Simulation summary

HSE06@PBE gives MgZnO2 in C2/m a theoretical smallest direct gap of 4.327 eV. In the lab, MgZnO2 (alloy, P63mc) shows a band gap of 4.5 eV (film).
HSE06 predicts that Sr2AgPbCl8 in P-1 has a sizes of the largest moments within atomic spheres (Ag) of 0.41 μB and a sizes of the largest moments within atomic spheres (Cl) of 0.13 μB.
r2SCAN predicts that La2Ag5Zn5 in Pmmm, orthorhombic has a states at the Fermi level per eV per atom of its element (La 5d) of 1.41, a states at the Fermi level per eV per atom of its element (La 4f) of 0.13, a states at the Fermi level per eV per atom of its element (Ag 4d) of 0.051 and a states at the Fermi level per eV per atom of its element (Zn 3d) of 0.009.
r2SCAN predicts that orthorhombic Fe3B in Pnma (at 300 K) has a frequency below which heat is carried (50%) of 97 cm-1 and a frequency below which heat is carried (90%) of 204 cm-1.